| formula | space group | system | functional | result | measured |
|---|---|---|---|---|---|
| CoIn8 (10-10) | P-62m | 6.7 Å thick | PBEsol+DMFT | γel 17.919 mJ/(mol K²) | - |
| Sc2TeSe | P63/mmc | - | r2SCAN meta-GGA | energy above hull (E_hull) 0.0 meV/atom; cohesive energy Ec 4.82 eV per atom; N(EF) 0.37 per eV per atom; γ_bare 3.52 mJ/(mol K²); density 5.45 g/cm^3; DFT+SOC formation energy -1.606 eV per atom | - |
| Zn2O(CN2) | P-4m2 | - | PET-MAD, harmonic, on a structure that the potential relaxed and DFT didn't | MLIP ratio of the top to the bottom of the first phonon gap (1 if gapless) 1.19; ZPE (MLIP) 88.8 meV/atom; vibrational entropy at 298 K from a machine-learning potential 117.0 J/(mol K) | - |
| BaTa2O6 | P-31m | - | r2SCAN meta-GGA | vibrational contribution to the entropy at 50 K 29.7 J/(mol K); vibrational contribution to the entropy at 100 K 72.9 J/(mol K); vibrational contribution to the entropy at 200 K 148.5 J/(mol K); vibrational contribution to the entropy at 298 K 210.6 J/(mol K); vibrational contribution to the entropy at 600 K 344.7 J/(mol K); vibrational contribution to the entropy at 1000 K 453.6 J/(mol K) | - |
| CaV2O4 | I41/a | - | harmonic phonons (r²SCAN+U, with PBEsol+U's Born charges) | ω_upper/ω_lower of the lowest-lying phonon gap (r2SCAN+U, 1 if none) 1; E_ZPE (r²SCAN+U) 67.4 meV/atom; vibrational contribution to the entropy at T = 298 K from r2SCAN with a Hubbard U correction 121.1 J/(mol K); CV at 298 K (harmonic, r²SCAN+U) 133.7 J/(mol K) | - |
| LiHfPd2 | Fm-3m | - | PBEsol+DMFT | γel 6.212 mJ/(mol K²) | - |
| Sr2Pt | P-62m | - | r2SCAN meta-GGA | energy above hull (E_hull) 50 meV/atom; cohesive energy Ec 3.75 eV per atom; N(EF) 0.19 per eV per atom; γ_bare 1.32 mJ/(mol K²); density 6.64 g/cm^3; DFT+SOC formation energy -0.627 eV per atom | - |
| TaVB | Pnma | - | r2SCAN meta-GGA | energy above hull (E_hull) 51 meV/atom; cohesive energy Ec 6.93 eV per atom; N(EF) 0.54 per eV per atom; γ_bare 3.84 mJ/(mol K²); density 11.22 g/cm^3; DFT+SOC formation energy -0.653 eV per atom | - |
| antifluorite Mg2Ge | - | - | DFT (PBEsol) | mean coefficient of linear thermal expansion at T = 300 K 15.38 ppm/°C; Grüneisen coefficient at a temperature of 300 K 1.376; heat capacity Cp at 300 K 70.68 J/(mol K); S(298.15 K) 89.10 J/(mol K) | linear thermal expansion coefficient = 15 10⁻⁶/K (300 K, quoted from Chung et al.), Grüneisen parameter = 1.38 (high-temperature value, thermal expansion), heat capacity = 16.62 cal/(mol K) (298 K), standard entropy = 20.67 cal/(mol K) (298 K) |
| InSn4Bi | C2/m | - | r2SCAN meta-GGA | energy above hull (E_hull) 219 meV/atom; cohesive energy Ec 2.76 eV per atom; N(EF) 0.48 per eV per atom; γ_bare 6.84 mJ/(mol K²); density 7.79 g/cm^3; DFT+SOC formation energy 0.194 eV per atom | - |
| SrGaZr2N4 | Cmcm | - | r2SCAN meta-GGA | energy above hull (E_hull) 75 meV/atom; cohesive energy Ec 5.77 eV per atom; N(EF) 0.19 per eV per atom; γ_bare 3.68 mJ/(mol K²); density 6.19 g/cm^3 | - |
| RhPdBi4 | P4/mmm | - | r²SCAN+rVV10 | energy above hull (E_hull) 37 meV/atom; cohesive energy Ec 3.60 eV per atom; N(EF) 0.41 per eV per atom; γ_bare 5.88 mJ/(mol K²); density 11.47 g/cm^3; DFT+SOC formation energy -0.122 eV per atom | - |
| LaYPt4Ge4 | P4mm | - | r2SCAN meta-GGA | energy above hull (E_hull) 16 meV/atom; cohesive energy Ec 5.61 eV per atom; N(EF) 0.50 per eV per atom; γ_bare 11.9 mJ/(mol K²); density 11.37 g/cm^3; DFT+SOC formation energy -0.965 eV per atom | - |
| Fe2PSe3 | Pm | - | r2SCAN meta-GGA | energy above hull (E_hull) 76 meV/atom; cohesive energy Ec 3.67 eV per atom; N(EF) 0.08 per eV per atom; γ_bare 1.20 mJ/(mol K²); density 6.64 g/cm^3 | - |
| RuRhGa2 | P4/mmm | - | r2SCAN meta-GGA | energy above hull (E_hull) 0.0 meV/atom; cohesive energy Ec 4.93 eV per atom; N(EF) 0.27 per eV per atom; γ_bare 2.56 mJ/(mol K²); density 10.6 g/cm^3 | - |
| CrTa3S6 | P6322 | - | r2SCAN meta-GGA | energy above hull (E_hull) 0.0 meV/atom; cohesive energy Ec 5.77 eV per atom; N(EF) 0.17 per eV per atom; γ_bare 3.9 mJ/(mol K²); density 7.44 g/cm^3; DFT+SOC formation energy -1.255 eV per atom | - |